{"formula": "Nb₂CoAl₄", "sg": "Cm, No. 8", "case": "ferromagnetic", "xc": "AM05", "calculated band gap [eV]": 0.00}
{"formula": "GaAl4P2N3", "sg": "C2", "xc": "HSE06", "calculated band gap [eV]": 2.25}
{"formula": "SrAg₂MnCl₆", "sg": "R3̄, No. 148", "xc": "HSE06", "calculated band gap [eV]": 4.51}
{"formula": "Ba₄PdRe₂O₁₂", "sg": "C2/m, No. 12", "xc": "HSE06", "calculated band gap [eV]": 2.51}
{"formula": "AgInW₂O₈", "sg": "P2/c, No. 13", "xc": "HSE06", "calculated band gap [eV]": 3.53, "measured": "AgInW2O8 (P2/c): band gap 3.12 eV (nanostructure, UV-vis diffuse reflectance)"}
{"formula": "Ni2Ge", "sg": "Pmmn", "xc": "PBEsol", "calculated band gap [eV]": 0.00}
{"formula": "C12H8Br2CoN4", "sg": "Pnnm", "xc": "r²SCAN+rVV10", "calculated band gap [eV]": 1.60}
{"formula": "BaMgSnS₄", "sg": "Fdd2, No. 43", "xc": "HSE06", "calculated band gap [eV]": 3.69}